Crystal, Space group, Case, Method, Result, experimental value
TaRuS4, P21/c, -, rSCAN, density of states within about 0.4 eV of the Fermi level 0.481 states/eV per atom, -
trigonal Ti3Ta3Al2C4, P3m1, "Zr replacing Ti (Zr_Ti) (site 3 of 3), 1 in 12", DFT-PBEsol, density of states within about 0.4 eV of the Fermi level 0.337 states/eV per atom, -
Co3Au3O8, R32, -, AM05, density of states within about 0.4 eV of the Fermi level 0.774 states/eV per atom; spin polarisation near the Fermi level -68.13 %; largest spin moment on one atom 1.260 μB, -
Ti, Fm-3m, -, DFT-PBEsol, "density of states within about 0.4 eV of the Fermi level 1.632 states/eV per atom; Drude plasma energy (mean over directions) 6.024 eV; resistivity times mean free path, ρλ (mean over directions) 5.272 10⁻¹⁶ Ω m²", Ti (P63/mmc): plasma energy = 2.52 eV (Drude fit by eye to infrared optical constants)
NbWS3Se, P1, -, r2SCAN+D3(BJ), density of states within about 0.4 eV of the Fermi level 0.422 states/eV per atom, -
trigonal Nb2N (diniobium nitride), P-3m1, "vanadium replacing Nb, 1 in 18", DFT-PBE, density of states within about 0.4 eV of the Fermi level 0.483 states/eV per atom, -
orthorhombic ordered Ni2Ge0.75Si0.25, Pmm2, +1.5% uniaxial strain along [010], DFT-PBEsol, "density of states within about 0.4 eV of the Fermi level 0.552 states/eV per atom; energy relative to the unstrained cell 2.068 meV/atom; uniaxial stress, positive in tension 3.847 GPa", -
gamma2′-AuCd, -, -, DFT (LDA), density of states within about 0.4 eV of the Fermi level 0.269 states/eV per atom, -
TaW, P4/mmm, 3 + 3 superlattice, DFT-PBEsol, "density of states within about 0.4 eV of the Fermi level 0.658 states/eV per atom; Drude plasma energy (mean over directions) 7.013 eV; Drude plasma energy (in the basal plane) 7.397 eV; Drude plasma energy (along c) 6.175 eV; resistivity times mean free path, ρλ (mean over directions) 7.031 10⁻¹⁶ Ω m²; resistivity times mean free path, ρλ (in the basal plane) 6.262 10⁻¹⁶ Ω m²", -
tetragonal Ti2CN, P4/nmm, 2 + 2 superlattice, DFT-PBEsol, density of states within about 0.4 eV of the Fermi level 0.276 states/eV per atom, -
Ir2P, Fm-3m, "Sb substituting for P, 1 in 8", DFT-r2SCAN, density of states within about 0.4 eV of the Fermi level 0.320 states/eV per atom, -
CoNiAl2, P4/mmm, -, DFT-r2SCAN, density of states within about 0.4 eV of the Fermi level 0.283 states/eV per atom; spin polarisation near the Fermi level 19.40 %; largest spin moment on one atom 0.973 μB, -